WV3C4 (P-6m2) / BEEF-vdW / ΔEf: -0.10 eV atom⁻¹
La3PtCu3 (Imm2) / r2SCAN / unscreened free-electron (Drude) plasma energy: 3.33 eV / smallest principal Drude plasma energy ħω_p: 3.02 eV / lowest plasmon frequency: 11.59 eV / plasmonic quality factor −ε1/ε2 at 633 nm: 0.47 / solar absorptance of an opaque sample: 39 % / visible transmittance T_vis at a film thickness of 10 nm: 38 %
hexagonal C(0001) grown on monoclinic LaVO4(011) / r2SCAN+rVV10 / minimum distance across the interface d_min: 2.82 Å / interface dipole potential step ΔV: -0.265 eV
ordered Mg0.5Hg0.5S (I41/amd) / WC / density of states N(E) averaged over approximately EF ± 0.2 eV: 0.152 states/eV per atom
Mg3IrO6 (R-3), at 300 K / r2SCAN / κL: 5.4 W/m·K / κ_lat without phonon-isotope scattering: 5.5 W/m·K / κ_lat (grain size 100 nm): 3.8 W/m·K / phonon thermal diffusivity Dph: 1.9 mm²/s / isochoric heat capacity per unit volume: 2.87 MJ/(m³ K) / anharmonic phonon linewidth as a percentage of phonon frequency (weighted by heat capacity): 2.5
NaCu3Te2 (R-3m) / r2SCAN (remark: doubtful: this method may have relaxed the cell to another structure than the given one) / ΔEf: -0.30 eV atom⁻¹
La2CuZn4Al3 (P-4m2) / r2SCAN / modulus of rigidity (G): 43.9 GPa / Young's modulus: 111 GPa / transverse contraction ratio: 0.26 / mass per unit volume: 5.80 g/cm3 / hydrostatic bulk modulus: 78.6 GPa / elastic anisotropy index Aᵁ: 0.38
RhPaTe2 (P21/m) / r2SCAN+rVV10 / minimum Rh–Te interatomic distance: 2.67 Å / minimum Rh–Pa interatomic distance: 2.69 Å
CuScS2 (P3m1), native Sc interstitial / r2SCAN with HSE06 band edges (remark: further charges may be stable) / (3+/2+) charge transition level above the VBM: 1.01 eV / (3+/2+) charge transition level below the CBM: 0.88 eV / (2+/+) charge transition level above the VBM: 1.68 eV / (2+/+) charge transition level below the CBM: 0.21 eV
CsGdMgS3 (Cmcm) / r2SCAN+rVV10 / splitting between the top valence band and the next same-spin band: 0.00 eV
ordered AlP0.25As0.75 (Pmm2) / r2SCAN / d_max from As to its first coordination shell: 2.463 Å
GeSb4S7 (P21/m), Te-on-Sb substitution, site 2e at 0.42 0.25 0.88 / HSE06 / (+/−) charge transition level above the VBM: 1.22 eV / (+/−) charge transition level below the CBM: 0.41 eV
Sr2Rh2P (C2/c) / r2SCAN / electric field gradient Vzz at P: -1.70 ×10²¹ V/m² / quadrupole asymmetry parameter for phosphorus: 0.15
ZnTi4N2S (P-6m2) / r2SCAN / ⟨q_Bader⟩(Zn): -0.95 e / ⟨q_Bader⟩(Ti): 1.53 e / ⟨q_Bader⟩(N): -1.92 e / ⟨q_Bader⟩(S): -1.34 e
SmFeGe2O7 (P21/c) / r2SCAN+U shifted to the HSE06 gap / principal refractive index at 589 nm (48° from a): 1.89 / refractive index at 20° from [001] at a wavelength of 589 nm: 1.93 / real part of the refractive index for E ∥ b at 589 nm: 2.00
Pu2TeF4 (R-3m) / r2SCAN+U / average QTAIM atomic volume of Pu: 18.3 Å³ / average QTAIM atomic volume of Te: 37.3 Å³ / average QTAIM atomic volume of F: 11.6 Å³
α-manganese(II) selenide (Fm-3m), (210)-oriented surface, MnSe-terminated, with MnSe beneath / r2SCAN / isotropic surface stress f (tensile positive): 1.0 N/m
rock-salt ScSe (Fm-3m), +1% biaxial strain in the (001) plane / LDA / mean atomic volume: 19.5 Å³ per atom; vs lab value: unstrained ScSe (Fm-3m): volume 20.09 Å³/atom (diffraction)
Bi2In4S9 (P-3c1) / r2SCAN / thermal pressure coefficient along the a axis at 300 K: 2.2 MPa/K / thermal pressure slope ∂Pth/∂T along b at 300 K: 2.2 MPa/K / thermal pressure slope ∂Pth/∂T along c at 300 K: 2.3 MPa/K
Na6CuF8 (I4/mmm) / r2SCAN / energy above hull (E_hull): 14 meV per atom / E_coh per atom: 3.89 eV atom⁻¹ / mass per unit volume: 3.06 g/cm3
GeSeS (I212121) / the study of doping limits (r2SCAN+rVV10, against HSE06's band edges) / p-type doping limit above the VBM: 0.07 eV
Pm-3m TmIn3(100) on Aea2 Si2CN4(100) / r2SCAN+rVV10 (remark: this method failed a lab check: work of separation) / work per unit area to separate the interface into two free surfaces: 1.66 J m⁻²
Zr2NiRuSi2 (Pmc21) / r2SCAN / ΔEf: -0.92 eV atom⁻¹
MnIn2SnBr6 (P21/c) / r2SCAN+U+rVV10 / energy above hull (E_hull): 42 meV per atom / mass per unit volume: 4.73 g/cm3 / formation enthalpy with spin-orbit coupling: -0.879 eV atom⁻¹